Crystal; Space group; Case; Theory; Result; experimental value
K2Pd2Sn; Immm; -; r²SCAN; E_form -0.24 eV per atom; -
CdGa2Ge2Te2I2; P-3m1; -; r²SCAN+D4; net magnetic moment μ 0.00 Bohr magnetons per atom; -
tetragonal GeP; I4mm; -; PBEsol with the coupling to phonons; electronic heat capacity coefficient γel 1.29 mJ/(mol K²); -
Co8N; Fm-3m; transition: Curie; r²SCAN linear response, mean field; mean-field TC from linear-response exchange parameters 1932 K; -
HfTi2CN2; P3m1; -; GGA-PBEsol; "lowest optical-branch frequency at the BZ center (negative for an imaginary mode) 143.3 1/cm; ρab (phonon-limited, 300 K) 20.92 μΩ-cm; 300 K lattice-scattering resistivity along c 20.87 μΩ-cm; dimensionless electron–phonon coupling λel-ph 0.620; electronic mean free path ℓ at 300 K 4.711 nm"; -
YbB2C2; Pbcn; -; r²SCAN; net magnetic moment μ 0.00 Bohr magnetons per atom; -
Ba2TiTaO6; P4/mmm; -; SevenNet-0 (machine-learned potential); mean atomic volume 13.7 Å³/atom; -
NbO2Br; Pnma; -; r²SCAN+rVV10; "electron density-of-states effective mass 1.07 m_0; lightest principal electron mass 0.42 m_0; electron effective mass in the heaviest direction 8.91 m_0; vertical energy gap from the conduction band edge to the next band up 0.05 eV; hole density-of-states effective mass 3.52 m_0; hole effective mass in the lightest direction 1.04 m_0"; -
Ag2HgO2; Ibam; -; HSE06; calculated energy band gap 1.37 eV; -
TaCoCuAl; P4mm; -; MACE-MPA-0 (machine-learned potential); "G_Hill 79.37 GPa; isotropic Young's modulus in the Voigt–Reuss–Hill (VRH) scheme 207.7 GPa; second-order elastic constant C11 252.5 GPa; second-order elastic constant C12 133.3 GPa; second-order elastic constant C13 142.7 GPa; second-order elastic constant C33 289.4 GPa"; -
Hf3H2F10; P-1; -; r²SCAN, of the electrons alone, at long wavelengths; "refr. index 1.734; birefringence 0.220"; -
Ba4Nb2O9; P63/m; -; r²SCAN+rVV10; "theoretical density 5.57 g/cm^3; energy above the convex hull of competing phases 9 meV atom⁻¹; cohesive energy per atom 6.40 eV per atom"; -
KRh6Ge4; P-6m2; -; r²SCAN; "theoretical density 9.12 g/cm^3; cohesive energy per atom 4.92 eV per atom; D(EF) 0.474 per eV per atom"; -
Na2PbBr4; Fd-3m; -; r²SCAN+rVV10; Pb s character of the valence band edge 16 %; -
CoU2S5; C2/c; -; r²SCAN; E_form -1.47 eV per atom; -
Rb3PdH3; P4/mmm; -; r²SCAN; mean atomic volume 24.9 Å³/atom; -
Lu3NiPd2Ga3; P-62m; -; r²SCAN; "shear modulus μ 34 GPa; Young's modulus 92 GPa"; -
Na2SnBi; P4/mmm; wavelength: 633, thickness: 10; GGA-PBEsol; polarization contrast in reflectance at 633 nm 68 points; -
ThCr2Si2-type BaPd2As2; -; -; GGA-PBEsol; lowest optical-branch frequency at the BZ center (negative for an imaginary mode) -25.64 1/cm; -
hexagonal close-packed Sr; -; -; GGA-PBEsol; "N(E) within ~0.2 eV of EF 1.340 states/eV per atom; Fermi velocity averaged over the Fermi surface 2.519 10⁵ m/s; isotropically averaged Drude plasma energy 2.019 eV; free-carrier plasma energy in the ab plane 1.878 eV; bare c-axis plasma frequency ωp,c 2.274 eV; directionally averaged resistivity–mean free path product 32.26 10⁻¹⁶ Ω m²"; -
LiBiF6; R-3; -; r²SCAN; calculated energy band gap 3.68 eV; -
Pd2HgPb2Bi; Fmm2; -; r²SCAN; "theoretical density 12.58 g/cm^3; energy above the convex hull of competing phases 32 meV atom⁻¹; cohesive energy per atom 2.95 eV per atom; D(EF) 0.37 per eV per atom"; -
PbFCl-type CaFCl; -; -; PET-OMat-S (machine-learned potential); mean atomic volume 17.7 Å³/atom; volume = 17.23 Å³/atom (diffraction)
NaLi2Sb; F-43m; -; r²SCAN; static relative permittivity 38.8; -